Calculated properties

We ran PBEsol+U on ordered Mg₀.₆Zn₀.₄Se [R3̄m] and found that its computed direct band gap is 1.149 eV.
We ran WC on Mn1 Rb1 Sb1 [P4/nmm] (remark: not the ground state) and found that its mean atomic volume is 30.4 Å3/atom. Experimentally, it has a volume of 31.60 Å³/atom (diffraction).
When a P_Al center in ordered In₀.₇₅Al₀.₂₅P [P4̄3m] is calculated with HSE06, the (2+/+) defect level above the top of the valence band is 1.19 eV, the (2+/+) defect level below the bottom of the conduction band is 0.81 eV, the (+/0) defect level above the top of the valence band is 1.24 eV and the (+/0) defect level below the bottom of the conduction band is 0.77 eV.
We ran r2SCAN on Au4 Cr1(121) [I4/m] (outermost layer Au4 Cr1, subsurface Au4 Cr1) and found that its local magnetic moment of the topmost Cr atoms is 3.88 μ_B.
We ran HSE06+SOC on conduction-band electrons in Ba6 Hf1 O8 [Fm3̄m] and found that its maximum PF/τ at 300 K with a Seebeck coefficient of at least 100 μV/K in magnitude is 3.1 ×10¹⁰ W/(m K² s) and its maximum PF/τ at 600 K with a Seebeck coefficient of at least 100 μV/K in magnitude is 26 ×10¹⁰ W/(m K² s).
When Ag3Sc2GeSe6 [C2/m] is calculated with r2SCAN, the ρ × λ (worst axis) is 72.6 ×10⁻¹⁶ Ω m².
When Cu2 Ni1 O4 [I4₁/a] is calculated with r2SCAN+U, the energy above the convex hull is 76 meV per atom and the density is 6.16 g/cm3.
We ran r2SCAN+rVV10 on Br6 Cs2 K3 Tl1 [C2/m] and found that its energy above the convex hull is 32 meV per atom, its cohesive energy Ec is 3.10 eV per atom, its density is 3.79 g/cm3 and its formation energy with SOC is -1.787 eV per atom.
We ran r2SCAN on S3 Sc1 Zr1 [P6̄c2] and found that its ρ × λ (worst axis) is 90.2 ×10⁻¹⁶ Ω m².
When La1 Mo2 N6 Y1 [Pm] is calculated with HSE06, the computed direct band gap is 2.255 eV.
When Ag1 Au1 Cu2 Dy4 Se6 Sr4 Te6 [Pm] is calculated with HSE06 (remark: 4f levels left out), the computed energy band gap is 1.03 eV.
We ran r2SCAN on C7 Re10 W2(101̄7) [R3̄m] and found that its surface energy σ is 3.69 J/m2.
When glassy Si₀.₆₂H₀.₂₂B₀.₁₆ (1.981 g/cc) is calculated with r2SCAN+rVV10 (remark: a learned potential made the glass; this method failed its lab check; its conductivities tend to be low), the Allen-Feldman thermal conductivity at 100 K is 0.348 W/m-K, the Allen-Feldman thermal conductivity at 150 K is 0.448 W/m-K, the Allen-Feldman thermal conductivity at 200 K is 0.505 W/m-K, the Allen-Feldman thermal conductivity at 250 K is 0.539 W/m-K, the Allen-Feldman thermal conductivity at 400 K is 0.584 W/m-K and the Allen-Feldman thermal conductivity at 500 K is 0.596 W/m-K.
When As2 Sn1 Te4 [R3̄m] is calculated with r2SCAN+rVV10, the shear modulus of elasticity is 24.5 GPa, the modulus of elasticity is 59.9 GPa, the transverse contraction ratio is 0.22, the density is 6.35 g/cm3, the B is 32.0 GPa and the universal anisotropy index (5G_V/GR + KV/KR − 6) is 2.2.
When Pt5 S1 Se4 Te5 [P3m1] (biaxially strained by -0.5% in the (0001) plane) is calculated with LDA, the DOS within ~0.4 eV of EF is 0.380 states/eV per atom.
When a Cl_Br center in vacancy-ordered double perovskite Cs₂TeBr₆ [Fm3̄m] (1/24 substitution) is calculated with SevenNet-0+D3(BJ) (machine-learned potential), the substitution energy E_sub is -0.23 eV.